First-principles data

HfPd4Al3 (No. 166), -1% biaxial strain in the (0001) plane by DFT-PBEsol → volume 15.0 Å^3/atom
Nb4Mo3Ni2 (No. 164) by PET-OMat-S (machine-learned potential) → volume 15.9 Å^3/atom
Ca4InGe3 (No. 25) by DFT-r2SCAN → volume 26.3 Å^3/atom
tetragonal WO3 (No. 129) by DFT-r2SCAN → volume 13.9 Å^3/atom [experiment: volume 13.83 Å³/atom (diffraction)]